When Li2MnF5 (C2/c) is measured, the volume is 10.62 Å³/atom (diffraction). r2SCAN+U predicts that Li2MnF5 (space group C2/c) has a volume per atom of 10 Å³/atom. r2SCAN+U gives MnV2O5 (space group P-1) a volume per atom of 10 Å³/atom. r2SCAN gives LaAgTe<sub>2</sub> (space group P-42<sub>1</sub>m, no. 113) a volume per atom of 34 Å³/atom. As measured, unstrained NbN (P63/mmc) has a volume of 10.55 Å³/atom (diffraction). PET-MAD-S 1.6 (machine-learned potential) gives δ′-NbN (-2% biaxial strain in the (0001) plane) a volume per atom of 10 Å³/atom. r2SCAN predicts that Tb4Si3O12 (space group I-43d) has a volume per atom of 13 Å³/atom. r2SCAN+rVV10 gives Rb2MoSe4 (space group No. 62) a volume per atom of 33 Å³/atom. PET-OMat-S (machine-learned potential) gives HfZr2N3 (space group I4/mmm) a volume per atom of 12 Å³/atom. HSE06 gives BiCsOSe (space group P4/nmm, no. 129) a volume per atom of 32 Å³/atom. Experiment gives Pb3Ca (Pm-3m) a volume of 29.25 Å³/atom (diffraction). PBE predicts that Pb<sub>3</sub>Ca (space group Pm-3m, no. 221) has a volume per atom of 31 Å³/atom. In experiments on BaSe (Fm-3m), the volume is 35.94 Å³/atom (diffraction). r2SCAN+rVV10 predicts that BaSe (space group P63/mmc) has a volume per atom of 36 Å³/atom. r2SCAN+rVV10 gives CrSr<sub>2</sub>SbO<sub>6</sub> (space group C2/m, no. 12) a volume per atom of 12 Å³/atom. Measurements on InSb (F-43m) find a volume of 33.98 Å³/atom (diffraction). PBEsol predicts that InSb has a volume per atom of 35 Å³/atom. Experiment gives UW2C2 (P4/m) a volume of 10.87 Å³/atom (diffraction). r2SCAN gives UW2C2 (space group P-3m1) a volume per atom of 13 Å³/atom. Experiment gives unstrained Li3Sb (Fm-3m) a volume of 17.75 Å³/atom (diffraction). MACE-MPA-0 (machine-learned potential) gives Li<sub>3</sub>Sb (space group Fm-3m, no. 225) (+1.6% uniaxial strain along [110]) a volume per atom of 18 Å³/atom. r2SCAN predicts that IrNiRe (space group Ama2, no. 40) has a volume per atom of 13 Å³/atom. PET-OMAD-S (machine-learned potential) gives Ga3Al2BP6 (space group Cm) a volume per atom of 19 Å³/atom.